When La3CSe2 (Fddd) is calculated with r2SCAN+rVV10, the cell volume per atom is 26 Å^3/atom.
When Ba3RhPd (P21/m) is calculated with r2SCAN meta-GGA, the cell volume per atom is 34 Å^3/atom.
When Ni3MnSe6 (R3, No. 146) is calculated with r2SCAN meta-GGA, the cell volume per atom is 18 Å^3/atom.
We ran r2SCAN+U on Sr2YCoO5 (Pnma, No. 62) and found that its cell volume per atom is 14 Å^3/atom.
When RbAg2HfF8 (C2/m, No. 12) is calculated with r2SCAN meta-GGA, the cell volume per atom is 18 Å^3/atom.
We ran r2SCAN meta-GGA on CaGeIrO6 (P-31c, No. 163) and found that its cell volume per atom is 12 Å^3/atom.
We ran DFT (PBEsol) on SiPt (Pm-3m, No. 221) and found that its cell volume per atom is 14 Å^3/atom. As measured, SiPt (Pnma) has a volume of 14.95 Å³/atom (diffraction).
We ran r2SCANh on Ag2TeO3 (P21/c) and found that its cell volume per atom is 15 Å^3/atom. Experiment gives Ag2TeO3 (P21/c) a volume of 15.13 Å³/atom (diffraction).
When BaFeRhO6 (P312) is calculated with DFT-LDA, the cell volume per atom is 13 Å^3/atom.
When Ti2Co3CuGa2 (P4_2/mcm, No. 132) is calculated with DFT (PBEsol), the cell volume per atom is 12 Å^3/atom.
We ran r2SCAN meta-GGA on Mn6N (C2/m) and found that its cell volume per atom is 13 Å^3/atom.
We ran r2SCAN meta-GGA on CaRh4Ge6 (I-42m) and found that its cell volume per atom is 18 Å^3/atom.
When Ti3V2N4 (C2/m, No. 12) is calculated with DFT (PBEsol), the cell volume per atom is 10 Å^3/atom.
When BiSAt (P2_1/m, No. 11) (+3% uniaxial strain along [100]) is calculated with DFT-LDA, the cell volume per atom is 35 Å^3/atom.
We ran HSE06 hybrid DFT on tetragonal CaTiO3 perovskite and found that its cell volume per atom is 11 Å^3/atom. In experiments on it, the volume is 11.76 Å³/atom (298 K, diffraction).
When WV5N3 (P3m1, No. 156) is calculated with DFT (PBEsol), the cell volume per atom is 11 Å^3/atom.
We ran r2SCAN+rVV10 on HgZn4STe4 (R3m, No. 160) and found that its cell volume per atom is 28 Å^3/atom.
When Ir2CoZn (C2/m) (spins parallel) is calculated with DFT-LDA (remark: doubtful), the cell volume per atom is 13 Å^3/atom.
When Ba2BiCuO6 (Fm-3m, No. 225) is calculated with r2SCAN+U, the cell volume per atom is 14 Å^3/atom.
We ran DFT-LDA on ordered In0.5Al0.5Te (Pnma, No. 62) and found that its cell volume per atom is 30 Å^3/atom.
We ran PET-OMat-S (machine-learned potential) on Rb2MnI6 (Fm-3m, No. 225) and found that its cell volume per atom is 42 Å^3/atom.
We ran DFT (PBEsol) on U2Rh2Sn (P4/mbm, No. 127) and found that its cell volume per atom is 20 Å^3/atom.
When TaAl (Cmmm, No. 65) is calculated with r2SCAN meta-GGA, the cell volume per atom is 17 Å^3/atom.
When Ca3MgC6 (Pm, No. 6) is calculated with r2SCAN meta-GGA, the cell volume per atom is 16 Å^3/atom.
We ran optB88-vdW on In4AlP4Sb (R3m) and found that its cell volume per atom is 27 Å^3/atom.
We ran rMS-RPBEl on TiGeO4 (Cmmm, No. 65) and found that its cell volume per atom is 10 Å^3/atom.
We ran r2SCAN meta-GGA on Hf2RuRh (P4/mmm, No. 123) (1 + 1 superlattice) and found that its cell volume per atom is 17 Å^3/atom.
We ran PET-OMAD-S (machine-learned potential) on InAlB2N4 (Pm, No. 6) and found that its cell volume per atom is 9 Å^3/atom.
When Nb6Cr (C2/m) (+0.5% uniaxial strain along [100]) is calculated with r2SCAN+rVV10, the cell volume per atom is 17 Å^3/atom.
When orthorhombic Cu2GeSe3 is calculated with DFT (PBEsol), the cell volume per atom is 21 Å^3/atom. Measurements on Cu2GeSe3 (Cc) find a volume of 21.48 Å³/atom (293 K, diffraction).
When SnTaNbO6 (Cm, No. 8) is calculated with DFT (PBEsol), the cell volume per atom is 14 Å^3/atom.
We ran BLYP on Li2MgZnBi2 (P-4m2, No. 115) and found that its cell volume per atom is 27 Å^3/atom.